First-principles data

| Crystal | Symmetry | Case | Functional | Result | lab value |
|---|---|---|---|---|---|
| CaSr2S3 | P-3m1 | temp. 600 K | r2SCAN+rVV10 | wavenumber below which vibrational modes carry 50% of the heat current 67 cm^-1; wavenumber below which vibrational modes carry 90% of the heat current 157 cm^-1 | - |
| arsenopyrite-type FeAsSe | - | - | optB88-vdW | calculated direct band gap 0.574 eV | band gap = 0.6 eV (arsenopyrite type, ceramic, thermal gap, from resistivity at 600-900 K, resistivity vs temperature) |
| Cd0.5Mg0.5SiAs2 | I-42d | random solid solution | HSE06 | calculated band gap with SOC 1.72 eV | - |
| Sc2Zn16Ga | R3m | - | r²SCAN | ħω_p 4.18 eV; rms electron group velocity at EF 7.03 ×10⁵ m/s; resistivity–mean free path product (ρλ) 20.8 ×10⁻¹⁶ Ω m²; plasma frequency along the direction where it is lowest 4.01 eV; maximum plasma energy ħω_p 4.50 eV; resistivity–mean free path product along the best axis 18.6 ×10⁻¹⁶ Ω m² | - |
| BaGeN | C2/m | - | HSE06 | magnitude of the largest N magnetic moment within atomic spheres 0.24 μB | - |
| ZrPu2Cs3Te6 | C2/m | - | r2SCAN+rVV10 | mean atomic volume 38.9 Å³/atom | - |
| cubic cadmium selenide | F-43m | - | PBEsol | mean atomic volume 28.2 Å³/atom | CdSe (P63mc): volume = 28.05 Å³/atom (diffraction) |
| zirconium tetrafluoride | Ccce | freestanding sheet, 3-layer-thick film | r2SCAN+D3(BJ) | surface electron affinity χ 4.08 eV | - |
| Ir4Ni2Co3 | C2/m | - | r²SCAN | dNN(Co–Ni) 2.52 Å; dNN(Ni–Ir) 2.55 Å; dNN(Co–Ir) 2.57 Å | - |
| ordered In0.4Al0.6P | I-4m2 | - | r²SCAN | calculated direct band gap 1.765 eV | - |
| D03 Mg3Y | - | - | r²SCAN | Mg–Mg nearest-neighbor distance 3.17 Å; dNN(Y–Mg) 3.17 Å | - |
| Sn2Hg2Sr | C2/m | - | r²SCAN | calculated band gap with SOC 0.00 eV | - |
| Sn3Ti2O10 | Cmm2 | - | r²SCAN | refractive index na (E ∥ a) 2.227; index of refraction for b-polarized light 2.170; refractive index for light polarized along the c axis 2.331 | - |
| KC | P-62m | - | HSE06 | calculated energy band gap 4.91 eV | - |
| Fe2Zn | Immm | - | r²SCAN | density 7.94 g cm⁻³; energy above the lowest-energy combination of other phases 61 meV per atom; crystal binding energy relative to isolated atoms 3.55 eV/atom; density of states at the Fermi level 0.70 per eV per atom | - |
| Mg2SeO3F2 | Pnma | Al-for-Mg substitution | HSE06 | charge-state transition level (+1/0) referenced to the VBM 4.77 eV; charge-state transition level (+1/0) under the CBM 2.04 eV; charge-state transition level (0/−1) referenced to the VBM 4.86 eV; charge-state transition level (0/−1) under the CBM 1.95 eV; charge-state transition level (−1/−3) referenced to the VBM 5.94 eV; charge-state transition level (−1/−3) under the CBM 0.87 eV | - |